Q: What does r2SCAN give for Sc5CN4 (I4/m)?
A: The E_above_hull is 100 meV per atom, the E_coh per atom is 6.45 eV/atom, the D(E_F) is 0.28 per eV per atom, the γ_bare is 6.6 mJ/(mol K²) and the mass per unit volume is 4.17 g cm⁻³.

Task: estimate the r2SCAN result for Ag3BaGe (I4mm).
Answer: E_above_hull 60 meV per atom, E_coh per atom 3.16 eV/atom, D(E_F) 0.38 per eV per atom, γ_bare 4.45 mJ/(mol K²) and mass per unit volume 7.41 g cm⁻³

Q: What does r2SCAN+rVV10 give for SnSr5Se6 (C2/m)?
A: The vib. entropy (50 K) is 71 J/(mol K), the vib. entropy (100 K) is 204 J/(mol K), the vib. entropy (200 K) is 386 J/(mol K), the vib. entropy (298 K) is 502 J/(mol K), the vib. entropy (600 K) is 708 J/(mol K) and the vib. entropy (1000 K) is 859 J/(mol K).

Task: estimate the r2SCAN result for ZrCs2O3 (Cmcm).
Answer: vib. entropy (50 K) 36.6 J/(mol K), vib. entropy (100 K) 82.8 J/(mol K), vib. entropy (200 K) 150.6 J/(mol K), vib. entropy (298 K) 198.6 J/(mol K), vib. entropy (600 K) 294.6 J/(mol K) and vib. entropy (1000 K) 369.0 J/(mol K)

Task: estimate the r2SCAN result for 6H-BaRuO3 (P63/mmc).
Answer: vib. entropy (50 K) 10.0 J/(mol K), vib. entropy (100 K) 35.0 J/(mol K), vib. entropy (200 K) 83.5 J/(mol K), vib. entropy (298 K) 121.5 J/(mol K), vib. entropy (600 K) 200.0 J/(mol K) and vib. entropy (1000 K) 261.5 J/(mol K)

Q: What does r2SCAN give for Cs2LiY(BH4)6 (Fm-3)?
A: The heat capacity at constant volume (50 K) is 88 J/(mol K), the heat capacity at constant volume (100 K) is 173 J/(mol K), the heat capacity at constant volume (200 K) is 289 J/(mol K), the heat capacity at constant volume (298 K) is 364 J/(mol K), the heat capacity at constant volume (600 K) is 534 J/(mol K) and the heat capacity at constant volume (1000 K) is 670 J/(mol K).

Task: estimate the r2SCAN result for LaSc3Ga4 (Pmma).
Answer: E_above_hull 126 meV per atom, E_coh per atom 4.00 eV/atom, D(E_F) 0.58 per eV per atom, γ_bare 10.88 mJ/(mol K²) and mass per unit volume 5.54 g cm⁻³

Q: What does r2SCAN give for InAuMg2La (I4mm)?
A: The E_above_hull is 49 meV per atom, the E_coh per atom is 3.19 eV/atom, the D(E_F) is 0.80 per eV per atom, the γ_bare is 9.40 mJ/(mol K²), the mass per unit volume is 6.65 g cm⁻³ and the formation enthalpy with spin-orbit coupling is -0.573 eV/atom.

Task: estimate the PBEsol+DMFT result for GaNiTa (P-6m2).
Answer: electronic specific heat coefficient C_el/T 7.407 mJ/(mol K²)

Q: What does r2SCAN give for Zn3Mg (R-3m)?
A: The E_above_hull is 24 meV per atom, the E_coh per atom is 1.64 eV/atom, the D(E_F) is 0.25 per eV per atom, the γ_bare is 2.32 mJ/(mol K²) and the mass per unit volume is 5.75 g cm⁻³.

Task: estimate the r2SCAN result for marcasite-type RuSb2.
Answer: heat capacity at constant volume (50 K) 19.5 J/(mol K), heat capacity at constant volume (100 K) 48.0 J/(mol K), heat capacity at constant volume (200 K) 66.3 J/(mol K), heat capacity at constant volume (298 K) 70.8 J/(mol K), heat capacity at constant volume (600 K) 73.8 J/(mol K) and heat capacity at constant volume (1000 K) 74.4 J/(mol K)

Task: estimate the r2SCAN result for MnPd9Ag2 (P4/mmm).
Answer: E_above_hull 12 meV per atom, E_coh per atom 3.97 eV/atom, D(E_F) 0.85 per eV per atom, γ_bare 23.9 mJ/(mol K²) and mass per unit volume 11.15 g cm⁻³

Q: What does r2SCAN give for NbHf2N3 (C2/m)?
A: The E_above_hull is 73 meV per atom, the E_coh per atom is 7.24 eV/atom, the D(E_F) is 0.33 per eV per atom, the γ_bare is 4.62 mJ/(mol K²), the mass per unit volume is 12.01 g cm⁻³ and the formation enthalpy with spin-orbit coupling is -1.648 eV/atom.

Q: What does r2SCAN give for Rh6SrSi4 (P-6m2)?
A: The E_above_hull is 0.0 meV per atom, the E_coh per atom is 5.74 eV/atom, the D(E_F) is 0.31 per eV per atom, the γ_bare is 8.0 mJ/(mol K²) and the mass per unit volume is 8.39 g cm⁻³.

Task: estimate the r2SCAN result for Ga2Pt8Si (C2/m).
Answer: E_above_hull 62 meV per atom, E_coh per atom 5.57 eV/atom, D(E_F) 0.40 per eV per atom, γ_bare 10.2 mJ/(mol K²), mass per unit volume 17.01 g cm⁻³ and formation enthalpy with spin-orbit coupling -0.461 eV/atom

Task: estimate the r2SCAN, harmonic, at constant volume result for Cu3SeBr2 (Imm2).
Answer: r2SCAN harmonic phonon heat capacity at 298 K 144.0 J/(mol K)

Task: estimate the r2SCAN result for Zr5MgSb3 (P63/mcm).
Answer: E_coh per atom 4.85 eV/atom, D(E_F) 0.49 per eV per atom, γ_bare 10.35 mJ/(mol K²), mass per unit volume 7.23 g cm⁻³ and formation enthalpy with spin-orbit coupling -0.646 eV/atom

Q: What does r2SCAN give for Sn4Pd3ScLa2 (P-4m2)?
A: The E_above_hull is 49 meV per atom, the E_coh per atom is 4.57 eV/atom, the D(E_F) is 0.40 per eV per atom, the γ_bare is 9.5 mJ/(mol K²), the mass per unit volume is 7.82 g cm⁻³ and the formation enthalpy with spin-orbit coupling is -0.850 eV/atom.

Q: What does r2SCAN give for Sc4PS3 (Pm-3m)?
A: The direction-averaged CLTE at 300 K is 11.13 ppm/K, the Grüneisen parameter at 300 K is 1.697, the isobaric heat capacity at 300 K is 184.00 J/(mol K) and the 298.15 K entropy is 200.64 J/(mol K).

Q: What does r2SCAN give for SrMg4Ge3 (P4/mmm)?
A: The E_above_hull is 0.0 meV per atom, the E_coh per atom is 3.00 eV/atom, the D(E_F) is 0.10 per eV per atom, the γ_bare is 1.92 mJ/(mol K²) and the mass per unit volume is 3.70 g cm⁻³.

Task: estimate the r2SCAN result for Pt12Mn3Nb (P4/mmm).
Answer: E_above_hull 4 meV per atom, E_coh per atom 5.85 eV/atom, D(E_F) 0.64 per eV per atom, γ_bare 24.0 mJ/(mol K²), mass per unit volume 17.8 g cm⁻³ and formation enthalpy with spin-orbit coupling -0.557 eV/atom

Q: What does r2SCAN give for La2Pd6Cu (C2/m)?
A: The E_above_hull is 57 meV per atom, the E_coh per atom is 4.73 eV/atom, the D(E_F) is 0.28 per eV per atom, the γ_bare is 6.03 mJ/(mol K²) and the mass per unit volume is 9.65 g cm⁻³.

Q: What does r2SCAN+rVV10 give for a-Si-Al-O-N (cation ratio Si:Al = 58:42, N/(N+O) = 0.28) (remark: a learned potential made the glass)?
A: The lattice vibrational entropy at 300 K is 1.50 k_B per atom and the zero-point energy is 101 meV per atom.

Q: What does r2SCAN give for RbCl (P63/mmc)?
A: The lowest zone-center optical phonon frequency (negative if imaginary) is 65.40 1/cm, the direction-averaged CLTE at 300 K is 35.27 ppm/K, the CTE perpendicular to c at 300 K is 35.52 ppm/K, the CTE ∥ c at 300 K is 34.76 ppm/K, the Grüneisen parameter at 300 K is 1.520 and the isobaric heat capacity at 300 K is 51.30 J/(mol K).
When RbCl (Fm-3m) is measured, the linear thermal expansion coefficient is 36 10⁻⁶/K (293 K), the linear thermal expansion coefficient is 36 10⁻⁶/K (300 K), the linear thermal expansion coefficient is 36.1 10⁻⁶/K (300 K) and the heat capacity is 52 J/(mol K). When RbCl (NaCl structure, Fm-3m) is measured, the Grüneisen parameter is 0 (low-temperature limit (T to 0 K)).